Computed values

Q: What does DFT-r2SCAN give for Mg3Rh2PtIn3 in P-62m?
A: The EFG V_zz (In) is -7.12 ×10²¹ V/m², the In quadrupolar asymmetry parameter η_Q is 0.57, the In NQCC (absolute value) is 133 MHz and the highest NQR transition frequency for In is 21.6 MHz.

Q: What does r2SCAN with HSE06 band edges give for the point defect Va(Na) in orthorhombic carnegieite NaAlSiO4 (at (0.02, 0.05, 0), Wyckoff 4a) (remark: further charges may be stable)?
A: The (0/1-) defect level above the top of the valence band is 1.95 eV and the (0/1-) defect level below the bottom of the conduction band is 4.57 eV.

Q: What does DFT-r2SCAN give for orthorhombic Pb2PaZrO8 in Cmmm?
A: The d_NN(Zr–O) is 2.11 Å, the d_NN(Pa–O) is 2.17 Å and the d_NN(Pb–O) is 2.21 Å.

Task: estimate the DFT-HSE06 result for MgFeAlO4 in P4122.
Answer: theoretical band gap 3.39 eV

Q: What does r2SCAN+rVV10 give for monoclinic V2MoTe6 in C2/m?
A: The mean atomic volume is 25.7 Å^3/atom.

Task: estimate the revPBE result for MoPt2-type VPt2 in Immm.
Answer: mean atomic volume 14.9 Å^3/atom
As measured, it has a volume of 14.39 Å³/atom (diffraction).

Task: estimate the DFT-r2SCAN result for Ce2Ni7-type La2Co7.
Answer: ΔH_f 0.07 eV per atom

Q: What does DFT-r2SCAN give for orthorhombic sodium silanide in Pnma?
A: The Si 3p orbital occupancy per atom is 2.9, the occupied Si 3p band center relative to the valence band maximum is -3.19 eV, the H 1s orbital occupancy per atom is 1.2 and the occupied H 1s band center relative to the valence band maximum is -5.21 eV.

Task: estimate the DFT-r2SCAN result for triclinic K8Cr4UO18(NO3)2 in P-1.
Answer: K/G 2.00, longitudinal acoustic velocity 3.73 km/s, shear wave velocity 2.04 km/s, average elastic wave velocity v_m 2.28 km/s, Debye temperature θ_D 269 K and κ_L,min 0.69 W/m-K

Q: What does r2SCAN + spin-orbit coupling give for holes in BaSrTi2O6 in I4mm?
A: The Seebeck coefficient (1e+18 cm⁻³ doping, 300 K) is 630 μV/K, the Seebeck coefficient (1e+19 cm⁻³ doping, 300 K) is 433 μV/K, the Seebeck coefficient (1e+20 cm⁻³ doping, 300 K) is 241 μV/K and the Seebeck coefficient (1e+21 cm⁻³ doping, 300 K) is 81 μV/K.

Q: What does r2SCAN+rVV10 give for monoclinic BaGeSiS4 in P21/m (for T = 600 K)?
A: The cubic anharmonic force as a percentage of the harmonic force at classical thermal displacements is 24, the 100 × τ_4ph⁻¹/τ_total⁻¹ for heat-carrying modes is 14 and the percent of lattice heat conduction due to interband phonon tunneling is 17.

Task: estimate the DFT-r2SCAN result for trigonal Mg3Ni4Sn2 in P-3m1.
Answer: total DOS at the Fermi energy calculated with SOC 0.42 per eV per atom

Task: estimate the r2SCAN+rVV10 shifted to the HSE06 gap result for monoclinic C3H4KN3O4 in C2/m.
Answer: static refractive index n(0) 1.66, high-frequency dielectric constant 2.74, n(589 nm) 1.68, birefringence in the long-wavelength limit 0.330, double refraction for 589 nm light 0.355 and Abbe number 41

Task: estimate the DFT-HSE06 result for rhombohedral Rb5CuP2 in R-3m.
Answer: theoretical band gap 1.53 eV

Q: What does DFT-r2SCAN give for monoclinic Hg2Cd2ZnTe5 in C2?
A: The rigidity modulus is 16 GPa and the Young modulus is 42 GPa.

Task: estimate the DFT-r2SCAN result for hexagonal RhZn3 in P63/mmc.
Answer: Rh 4d PDOS at E_F (states/eV/Rh atom) 0.55 and Zn 3d PDOS at E_F (states/eV/Zn atom) 0.011